DFT results

A vacancy on the F sublattice (V_{F}) in F3 K1 Sr1 (Pmmn) (site 2b, x/a = 0.25, y/b = 0.75, z/c = 0.09) was studied in r2SCAN with HSE06 band edges (remark: By its imaginary polar vibration the perfect crystal would distort at 0 K, and these numbers are for the undistorted form), where its emission FWHM at 300 K for hole capture in charge state 0 equals 0.69 eV.
Within r2SCAN+rVV10, NbN2F5 (Imm2) is found to have a ΔE_hull of 61 meV per atom, a cohesive energy of 5.07 eV per atom and a ρ of 2.80 g/cm^3.
Within DFT (r2SCAN), Ga3 Ge1 Pd4 (R3) is found to have a modulus of rigidity (G) of 58.6 GPa, a Young modulus of 154 GPa, a negative ratio of transverse to axial strain of 0.32, a ρ of 9.85 g/cm^3, a bulk modulus B of 141 GPa and an AU of 0.01.
Within r2SCAN+rVV10, tetragonal CdZnTe2(001) [zincblende (100)] on a cubic CsH(100) substrate is found to have a work of separation (WoS) of 0.710 J/m^2, a shortest interatomic distance across the interface of 1.66 Å and a dipole-induced potential shift at the interface of 2.69 eV.
As measured, PbSnO3 (Fd-3m) at ambient pressure has a band gap of 2.8 eV (powder, UV-vis diffuse reflectance). PbSnO3 (Fd-3m) (at 6 GPa) was studied in r2SCAN+D3(BJ), where its calculated band gap equals 0.00 eV.
Within r2SCAN+U, Ba2 Cr1 O6 Pu1 (Fm-3m) is found to have a μ_Cr of 2.45 μ_B and a μ_Pu of -2.70 μ_B.
A C-on-N substitution (C_{N}) in baddeleyite-type TaON was studied in r2SCAN with HSE06 band edges, where its PL FWHM (300 K, electron capture, initial charge 0) equals 0.48 eV.
Ag1 As1 Ga2 Se2 (I-4m2) was studied in hybrid DFT (HSE06), where its calculated direct gap Eg^dir equals 0.92 eV and its calculated band gap with SOC equals 0.83 eV.
SrCdCu4O6 (Pmm2) was studied in PBEsol+U, where its near-Fermi-level density of states (DOS, window half-width ≈ 0.4 eV) equals 0.292 states/eV per atom.
Pu2 Rb2 Se6 Ti1 (C2/m) was studied in r2SCAN+rVV10, where its average Bader volume per Rb atom equals 29.2 Å^3, its average Bader volume per Pu atom equals 21.4 Å^3, its average Bader volume per Ti atom equals 10.2 Å^3 and its average Bader volume per Se atom equals 36.6 Å^3.
Within HISS+SOC, a two-dimensional structure of O6 Pt2 Sn1 (C2/m) (number of layers: 2) is found to have an E_vac − E_VBM of 9.01 eV.
Within DFT (r2SCAN), Sc1 Zn2 (P63/mmc) (remark: metallic, and in good metals electrons carry most of the heat) is found to have an electronic thermal conductivity LσT at 300 K (Wiedemann–Franz) of 15 W/mK, a B/G of 1.55, a longitudinal elastic wave velocity (vl) of 5.38 km s⁻¹, a vt of 3.17 km s⁻¹, a Debye velocity of 3.51 km s⁻¹, a θ_Debye of 411 K and a minimum phonon thermal conductivity of 1.0 W/mK.
Within r2SCAN+rVV10 and r2SCAN, Ga5As3Se3 (Pmm2) is found to have a maximum squared thickness-shear coupling factor of 1.1 %, a maximum e31,f of a clamped film of 0.17 C m⁻² and a largest piezoelectric energy harvesting (PEH) figure of merit of 0.28 GPa.
Within DFT (r2SCAN), Mg1 Rh1 (C2/m) is found to have a number of electrons in occupied 4d states per Rh atom of 8.7 and a DOS-weighted average of E − EF over occupied Rh 4d states of -2.41 eV.
Zn2MnO3 (Cmc21) was studied in HSE06+D3, where its calculated direct gap Eg^dir equals 1.99 eV and its ρ equals 5.35 g/cm^3.
Within DFT (r2SCAN), B5 Rh3 W2 (Imm2) is found to have an electric field gradient Vzz at W of 13.0 ×10²¹ V/m² and a W-site field-gradient asymmetry parameter of 0.45.
Within DFT (PBEsol), Fe1 Pt2 Zn1 (P4/mmm) (remark: without LO-TO splitting) is found to have a top zone-centre optical mode of 263 cm-1.
Within r2SCAN+rVV10, cubic Ir(100) on a hexagonal AlN(10-10) substrate, fit 2 is found to have a shortest interatomic distance across the interface of 2.10 Å and a dipole-induced potential shift at the interface of 1.18 eV.
Co1 Cu1 Ni4 W2 (P4/mmm) was studied in DFT (r2SCAN), where its formation energy equals 0.29 eV per atom.
Within DFT (r2SCAN), In3 Mg2 Pd4 (P-3m1) is found to have an average Mg Bader charge of 1.60 e, an average Pd Bader charge of -1.00 e and an average In Bader charge of 0.26 e.
Within r2SCAN+rVV10, Mg1 P1 S2 Se1 (C2/m) is found to have an effective mass of electrons in the layer plane of 0.45 m₀, a density of states effective mass for electrons of 1.4 m₀, a conduction band effective density of states Nc at 300 K of 4.2e+19 per cm³, an energy distance from the lowest conduction band to the next of 0.12 eV, a valence-band hole effective mass of 1.0 m₀ and an effective hole mass in the layer plane of 0.71 m₀.
Ba1 Ni2 Sb2 (C2/m) was studied in DFT (r2SCAN), where its absolute value of the nuclear quadrupole coupling constant of nickel equals 6.04 MHz, its highest pure quadrupole resonance frequency of nickel equals 3.33 MHz, its electric field gradient Vzz at Sb equals 22.3 ×10²¹ V/m², its Sb-site field-gradient asymmetry parameter equals 0.33, its absolute value of the nuclear quadrupole coupling constant of antimony equals 293 MHz and its highest pure quadrupole resonance frequency of antimony equals 86.2 MHz.
Al2WO6 (P-31m) (at 600 K) was studied in DFT (r2SCAN), where its lattice thermal conductivity along the a axis within a single 100 nm grain equals 7.1 W/mK, its phonon thermal conductivity in the b direction inside one 100 nm grain equals 7.1 W/mK and its phonon thermal conductivity in the c direction inside one 100 nm grain equals 7.7 W/mK.
Co1 La1 O6 Te1 (P312) (calculated at 300 K) was studied in r2SCAN+U, where its κL equals 9.5 W/mK, its lattice thermal conductivity κ_pure of isotopically pure material equals 9.6 W/mK, its phonon thermal conductivity κph in grains of size 100 nm equals 6.5 W/mK, its thermal diffusivity of the lattice equals 4.1 mm²/s, its volumetric heat capacity at constant volume equals 2.33 MJ/(m³ K) and its heat-capacity-weighted anharmonic linewidth-to-frequency ratio in percent equals 0.83.